Simulation summary

## L12 Mn3Ge in Pm-3m, +2.4% uniaxial strain along [001]
HSE results
electronic density of states near the Fermi level (within about 0.2 eV): 0.574 states/eV per atom
degree of spin polarisation around E$_F$: -53.96 %
maximum local spin moment: 4.341 μ_B
expt.: unstrained Mn3Ge (Pm-3m): ordered moment = 0.87 μB (powder, for Mn, saturation magnetisation per Mn)

## a-Ga$_{0.19}$Se$_{0.81}$
r2SCAN+rVV10 results
remark: a learned potential made the glass
mass density ρ$_m$: 4.43 g cm⁻³

## GaAl$_4$N$_2$P$_3$ in I$\bar{4}$m2, #119, (001) in-plane biaxial strain of -1.6%
SG4 results
lowest zone-center optical phonon frequency (negative if imaginary): 77.94 cm^-1

## Al$_4$TiSnO$_{10}$ in Amm2, #38
GGA-PBEsol results
ΔH$_f$: -2.79 eV atom⁻¹

## film of rhombohedral MoB$_2$ (01$\bar{1}$2) on cubic Rb$_2$SnCl$_6$ (111)
r2SCAN+rVV10 results
remark: this method failed a lab check: work of separation
work of separation (WoS): 1.31 J/m2

## ZrVPd6 in P4/mmm
r2SCAN with spin–orbit coupling results
Zr orbital magnetic moment (spin quantization axis along c): 0.001 μ_B

## Mn$_4$Co$_8$Pb$_3$Si in R$\bar{3}$m, #166
PET-OMat-S (machine-learned potential) results
ΔH$_f$: 0.10 eV atom⁻¹

## Ba$_2$Zn$_4$InGe$_3$ in P$\bar{4}$m2, #115
r²SCAN results
Ba 5d contribution to N(E$_F$) in states per eV per Ba atom: 0.26
Zn 3d contribution to N(E$_F$) in states per eV per Zn atom: 0.010
In 5s contribution to N(E$_F$) in states per eV per In atom: 0.069
In 5p contribution to N(E$_F$) in states per eV per In atom: 0.37
Ge 4s contribution to N(E$_F$) in states per eV per Ge atom: 0.024
Ge 4p contribution to N(E$_F$) in states per eV per Ge atom: 0.32

## ternary skutterudite Co$_2$Ge$_3$Te$_3$, substitutional selenium impurity at the tellurium site, 18f (0.05, 0.6, 0.6), growth conditions giving the lowest defect formation energy
r2SCAN with HSE06 band edges results
formation energy in the 0 charge state with the Fermi level at the valence band maximum: 0.18 eV

## Ru$_2$ZrSn in Fm$\bar{3}$m, #225, for T = 600 K
r²SCAN results
lattice thermal conductivity κ$_L$: 14 W/(m·K)
monoisotopic lattice thermal conductivity: 16 W/(m·K)
lattice thermal conductivity including grain-boundary scattering (100 nm grains): 11 W/(m·K)
lattice thermal diffusivity: 5.6 mm²/s
ρc_v: 2.45 MJ/(m³ K)
heat-capacity-weighted anharmonic linewidth-to-frequency ratio in percent: 0.50

## Cu2ScInO4 in P-3m1, Mg on Sc's site, in the growth that favours it most
r2SCAN with HSE06 band edges results
remark: further charges may be stable
formation energy in the 0 charge state with the Fermi level at the valence band maximum: 0.97 eV
formation energy in the -1 charge state with the Fermi level at the valence band maximum: 1.31 eV

## Zr2Pd2GaSb in I-42d
r²SCAN results
first-neighbor distance r(Zr–Pd): 2.65 angstrom
first-neighbor distance r(Pd–Ga): 2.70 angstrom
first-neighbor distance r(Pd–Sb): 2.73 angstrom